Formula  Symmetry  Theory  B_0 [GPa]  lab value
YGaN₂  No. 115  PBEsol  137  -
AlCrO₃  No. 148  r2SCAN  245  -
ε-TaN  No. 189  LDA  346  bulk modulus = 288 GPa (powder, synchrotron X-ray diffraction in a diamond anvil cell)
RuPtAgGa  No. 216  r2SCAN  199  -